{"formula": "Sm2Al3Ge4", "sg": "Cmce, orthorhombic", "xc": "r²SCAN", "free-carrier plasma frequency [eV]": 3.52, "square root of the mean-square Fermi velocity [×10⁵ m/s]": 6.25, "ρ0λ product [×10⁻¹⁶ Ω m²]": 28.4, "smallest intraband plasma frequency [eV]": 1.99, "ωp,max [eV]": 4.93, "ρ0λ along the best axis [×10⁻¹⁶ Ω m²]": 18.0}
{"formula": "C24H30S2Se4", "sg": "P-1, triclinic", "xc": "HSE06", "calculated energy band gap [eV]": 1.7}
{"formula": "strontium lanthanum gallate", "sg": "I4mm, tetragonal", "xc": "r2SCAN shifted to the HSE06 gap", "RI at 589 nm (polarization ⊥ c)": 2.00, "refractive index nc at 589 nm": 2.04, "experiment": "SrLaGaO4 (alloy, I4/mmm): refractive index 2.0189 (in the basal plane, ellipsometry at 488 nm), refractive index 2.053 (along c, ellipsometry at 488 nm)"}
{"formula": "UPtZn", "sg": "Pnma", "xc": "r²SCAN", "E_form [eV/atom]": -0.7}